Simulation summary

Within r²SCAN0, L21 Co2TiAl is found to have an E_f of -0.69 eV atom⁻¹. Experimentally, it has a formation enthalpy of -220 kJ/mol (powder, 298 K, high-temperature direct synthesis calorimetry). Ag2Ga in P-62m was studied in HSE12s, where its calculated band gap equals 0.00 eV. A N(i) center in a-ScO (atomic ratio Sc:O = 40:60) was studied in HSE (remark: this method failed its lab check; a learned potential made the glass; often metastable), where its standard deviation of the thermodynamic transition level ε(0/-2) with respect to the VBM, over sites equals 0.08 eV. Within RS-DDH, ZnTiN2 in I-42d is found to have a calculated largest energy gap near the Fermi level of 2.703 eV and a calculated E_LUMO − E_HOMO of 2.703 eV. The Al(Si)–Ti(Si) complex in beta-silicon nitride was studied in HSE, where its binding energy Eb for (Al(Si)-Ti(Si))^{0} from Al(Si)^{0} + Ti(Si)^{0} (positive if bound) equals -0.03 eV, its binding energy Eb for (Al(Si)-Ti(Si))^{-} from Al(Si)^{-} + Ti(Si)^{0} (positive if bound) equals 0.02 eV and its binding energy Eb for (Al(Si)-Ti(Si))^{2-} from Al(Si)^{-} + Ti(Si)^{-} (positive if bound) equals -0.69 eV. tetragonal Ta2MoSi2 in #127 was studied in mBEEF, where its volume per atom equals 14.8 Å3/atom. Within GW (G0W0 from HSE06), Cu2HgSiTe3S in Cm is found to have a Z_VBM of 0.76 and a Z(CBM) of 0.79. hexagonal Er2NiRhAs2 in #187 was studied in r²SCAN+rVV10, where its calculated density equals 9.86 g/cm^3, its E_compound − E_competing phases equals 69 meV atom⁻¹ and its total density of states (TDOS) at EF equals 0.40 per eV per atom. Within SevenNet-l3i5 (machine-learned potential), monoclinic V4SeS3Te4 in #8 (remark: doubtful: it includes the strain energy of another functional's geometry) is found to have an E_f of -0.56 eV atom⁻¹. Within r²SCAN, rhombohedral Y2Ti2Co15 in #166 is found to have a principal EFG component Vzz at the Y site of 3.94 ×10²¹ V/m², an electric field gradient asymmetry η at the yttrium nucleus of 0.00, a principal EFG component Vzz at the Ti site of 3.59 ×10²¹ V/m², an electric field gradient asymmetry η at the titanium nucleus of 0.00, a Ti quadrupolar coupling constant CQ (absolute value) of 21.4 MHz and a highest ν_NQR(Ti) of 4.59 MHz. monoclinic MoTeS4 in #10 was studied in vdW-DF-cx, where its calculated band gap equals 0.00 eV. orthorhombic TaNb12Rh3 in #47 was studied in r²SCAN, where its Drude plasma frequency equals 3.16 eV, its √⟨v_F²⟩ equals 2.77 ×10⁵ m/s, its electrical resistivity times electron MFP equals 15.1 ×10⁻¹⁶ Ω m², its minimum plasma frequency equals 2.47 eV, its maximum plasma frequency equals 3.49 eV and its ρλ product along the best axis equals 12.7 ×10⁻¹⁶ Ω m². An O(As) center in orthorhombic silicon diarsenide (on the 4g position, fractional coordinates 0.17, 0.29, 0) was studied in HSE, where its (+/0) CTL above the VBM equals 0.43 eV, its (+/0) CTL below the CBM equals 1.07 eV, its (0/-) CTL above the VBM equals 0.99 eV and its (0/-) CTL below the CBM equals 0.51 eV. Within r²SCAN+U, monoclinic BiCu4Al7O16 in #10 is found to have an E_f of -2.35 eV atom⁻¹. Within r²SCAN, LaIr3B2 in P6/mmm is found to have a volume per atom of 13.9 Å3/atom. In experiments on LaIr3B2 (P6/mmm), the volume is 13.82 Å³/atom (diffraction). monoclinic C6H7BrN2O3Pb in #14 was studied in r²SCAN+rVV10, where its shortest O–H bond length equals 0.97 angstrom, its shortest C–H bond length equals 1.09 angstrom, its shortest C–O bond length equals 1.24 angstrom, its shortest C–N bond length equals 1.33 angstrom, its shortest H–Br bond length equals 2.35 angstrom and its shortest Pb–O bond length equals 2.47 angstrom.